DFT results

Within r²SCAN, V5Sb4 (I4/m) is found to have an equilibrium volume at 300 K of 20.74 Å³ per atom, a density at 300 K of 6.60 g cm⁻³, a bulk modulus without zero-point or thermal effects of 61 GPa, a 0 K bulk modulus of 61 GPa, a 300 K bulk modulus of 61 GPa and a Cp at 300 K of 216.0 J/(mol K).
Within r²SCAN, Mn4SiAsP2 (Pmm2) is found to have an energy above the hull (EAH) of 47 meV/atom, a cohesion energy of 3.83 eV/atom, a density of states at the Fermi level of 0.28 per eV per atom, a bare linear specific-heat coefficient γb of 5.28 mJ/(mol K²) and a volumetric mass density of 5.38 g cm⁻³.
Within r²SCAN, Pd3Ag2Ga8 (P2/m) is found to have an energy above the hull (EAH) of 80 meV/atom, a cohesion energy of 3.38 eV/atom, a density of states at the Fermi level of 0.30 per eV per atom, a bare linear specific-heat coefficient γb of 9.1 mJ/(mol K²) and a volumetric mass density of 8.10 g cm⁻³.
Y2NiIr3Ga4 (P-4m2) was studied in r²SCAN, where its energy above the hull (EAH) equals 28 meV/atom, its cohesion energy equals 5.31 eV/atom, its density of states at the Fermi level equals 0.44 per eV per atom, its bare linear specific-heat coefficient γb equals 10.3 mJ/(mol K²), its volumetric mass density equals 10.39 g cm⁻³ and its SOC-corrected formation energy equals -0.742 eV/atom.
Sc2AgZn16 (R3m) was studied in r²SCAN, where its energy above the hull (EAH) equals 2 meV/atom, its cohesion energy equals 2.02 eV/atom, its density of states at the Fermi level equals 0.29 per eV per atom, its bare linear specific-heat coefficient γb equals 13.1 mJ/(mol K²) and its volumetric mass density equals 7.22 g cm⁻³.
Within r²SCAN, monoclinic Y2MoO6 is found to have a S_vib(50 K) of 9.9 J/(mol K), a S_vib(100 K) of 41.4 J/(mol K), a S_vib(200 K) of 114.3 J/(mol K), a S_vib(298 K) of 175.5 J/(mol K), a S_vib(600 K) of 309.6 J/(mol K) and a S_vib(1000 K) of 418.5 J/(mol K).
Within r²SCAN, La4In3Sn (I4/mmm) is found to have an energy above the hull (EAH) of 72 meV/atom, a cohesion energy of 3.94 eV/atom, a density of states at the Fermi level of 0.45 per eV per atom, a bare linear specific-heat coefficient γb of 8.40 mJ/(mol K²), a volumetric mass density of 6.83 g cm⁻³ and a SOC-corrected formation energy of -0.677 eV/atom.
AgAu (Pmma) was studied in r²SCAN, where its lowest optical phonon frequency at Γ (imaginary shown as negative) equals 51.51 cm⁻¹, its orientation-averaged linear thermal expansion coefficient αL(300 K) equals 18.12 ppm/K, its Grüneisen coefficient at a temperature of 300 K equals 2.934, its Cp(300 K) equals 51.64 J/(mol K) and its 298.15 K entropy equals 92.42 J/(mol K). In experiments on Au0.5Ag0.5 (alloy, Fm-3m), the linear thermal expansion coefficient is 16.4 10⁻⁶/K (273 to 373 K, weighing in water at several temperatures).